DFT results

- Mg3Pt2 in C2/m: r2SCAN meta-GGA states at the Fermi level per eV per atom of its element (Pt 5d) 0.18
- Ag2GaBO4 in I-4: r2SCAN meta-GGA lowest optical phonon at the zone centre (negative if imaginary) 64.09 cm⁻¹
- Ga2PSe in P3m1: r²SCAN+rVV10 computed least direct gap 0.82 eV
- Ca2Mn2O7 in P-1: r²SCAN+U electrons per atom (filled shells, Mn 3d) 4.8, band centre from the valence band top (filled shells, Mn 3d) -4.33 eV, electrons per atom (filled shells, O 2p) 4.9, band centre from the valence band top (filled shells, O 2p) -2.95 eV
- C10H6Te2 in P-1, -3.6% biaxial strain in the (001) plane, other dimensions held: HSE06+D3 computed band gap 2.6 eV
- Sc4AuGeO in Cmcm: r2SCAN meta-GGA plasma frequency 1.84 eV, rms Fermi velocity 2.09 ×10⁵ m/s, resistivity times mean free path 36.0 ×10⁻¹⁶ Ω m², lowest plasma frequency 1.22 eV, highest plasma frequency 2.24 eV, resistivity times mean free path along best axis 27.1 ×10⁻¹⁶ Ω m²
- Zr3Au2Al4 in C2/m: r2SCAN meta-GGA shear modulus 70.1 GPa, Young's modulus 178 GPa, Poisson ratio 0.27, density 7.82 g/cm³, hydrostatic bulk modulus 126 GPa, universal anisotropy index 0.58
- Mg2Al2Se3Te2 in P-3m1: HSE06+D3 lowest optical phonon at the zone centre (negative if imaginary) 28.40 cm⁻¹
- Bi2Se3O10 in C2/c, point defect P_Se (3-fold site), 1 in every 6 substituted: DFT (PBEsol) substitution energy -3.5 eV
- LaMnNiGe2 in I-4m2: r2SCAN meta-GGA states at the Fermi level per eV per atom of its element (La 5d) 0.34, states at the Fermi level per eV per atom of its element (La 4f) 0.066, states at the Fermi level per eV per atom of its element (Mn 3d) 0.30, states at the Fermi level per eV per atom of its element (Ni 3d) 0.49, states at the Fermi level per eV per atom of its element (Ge 4s) 0.024, states at the Fermi level per eV per atom of its element (Ge 4p) 0.21
- Li2TiN2 in P-3m1: r2SCAN meta-GGA bulk modulus 136 GPa
- FrRb2Au3Sb2 in R-3m: r²SCAN+rVV10 rms displacement along one axis at 298 K (Fr) 0.172 Å, rms displacement along one axis at 298 K (Rb) 0.160 Å, rms displacement along one axis at 298 K (Au) 0.184 Å, rms displacement along one axis at 298 K (Sb) 0.148 Å
- Nb2Ru3Sn2 in R3m: r2SCAN meta-GGA electron mass (in the ab plane) 0.33 m_e, electron mass (along c) 0.26 m_e
- C22H32N2O11 in P1: r²SCAN+rVV10 elastic constant (C11) 31.1 GPa, elastic constant (C12) 14.3 GPa, elastic constant (C13) 9.9 GPa, elastic constant (C22) 16.0 GPa, elastic constant (C23) 9.2 GPa, elastic constant (C33) 23.7 GPa
- Ni2Pt6Al in P4_2/mnm: r2SCAN meta-GGA nearest neighbours (Pt–Al) 2.57 Å, nearest neighbours (Ni–Pt) 2.63 Å
- rhombohedral BaTiO3 in R3m: r2SCAN meta-GGA bulk modulus 115 GPa; vs measured: bulk modulus = 124 GPa (rhombohedral perovskite, 175 K, high-pressure neutron powder diffraction)